Calculated properties

| crystal | space group | case | theory | remark | result | experimental value |
|---|---|---|---|---|---|---|
| InGaS₂ | - | two-dimensional structure, double layer, interlayer rotation 180°, S at the Ga top site | PBE+D3(BJ) | - | binding energy per unit area between the two layers 0.283 J/m^2 | - |
| Li₂MnN₂ | No. 141 | - | r²SCAN | - | maximum atomic magnetic moment μ_max 2.63 μ_B; magnetisation μ0M 0.00 T; Fermi-level spin polarization magnitude 0.0 %; energy gain of the FM state over the most stable alternative spin configuration -19 meV per magnetic atom | - |
| KHfTiN₃ | No. 107 | - | r²SCAN | - | heat of formation -1.52 eV/atom | - |
| LiLa₂HO₃ | No. 71 | - | r²SCAN | - | net magnetization 0.00 μ_B/atom | - |
| B2 AuZn | Pm-3m | - | PBEsol | - | heat of formation -0.23 eV/atom | formation enthalpy -46.1 kJ/mol (298 K) |
| boron nitride | No. 194 | - | HSE06@PBE | - | theoretical lowest direct bandgap 6.516 eV | BN (hexagonal (h-BN), P63/mmc): smallest direct gap 6.45 eV (film, doped, 300 K, photocurrent excitation spectroscopy) |
| Ga2AlPSb2 | I-4m2 | - | PBEsol | - | theoretical electronic band gap 0.43 eV | - |
| In₂GaAl₂P₅ | No. 160 | +3.6% [11̄00] uniaxial strain | r²SCAN | doubtful | average ε∞ 8.743; n∞ (orientational average) 2.957 | - |
| Na2O | Fm-3m | - | PBEsol | - | mean atomic volume 14.2 Å^3/atom | volume 14.25 Å³/atom (diffraction) |
| BaPtS₂ | No. 63 | - | r2SCAN+rVV10 | - | net magnetization 0.00 μ_B/atom | - |
| TlSn₂F₇ | No. 149 | - | r2SCAN+rVV10 | - | mass density 4.64 g/cm^3; decomposition energy (negative if stable) 272 meV per atom; energy of cohesion 3.84 eV/atom | - |
| YPt2As | Pnma | - | r²SCAN | - | mass density 12.30 g/cm^3; decomposition energy (negative if stable) 74 meV per atom; energy of cohesion 5.65 eV/atom; total DOS at the Fermi energy 0.14 per eV per atom | - |
| Tl₂HgSiTe₄ | No. 121 | - | r2SCAN, of the electrons alone, at long wavelengths | - | birefringence δ 0.183; index of refraction (n) 3.480 | - |
| CsCl-type ruthenium aluminide | - | (001)-plane biaxial strain: +2.4% | r²SCAN | doubtful | E_strain 15.67 meV per atom | - |
| GdCu₄Au | No. 216 | - | r²SCAN | - | modulus of rigidity 42 GPa | - |
| Na3GaAl2F12 | P1 | - | r²SCAN | - | mean atomic volume 13.6 Å^3/atom | - |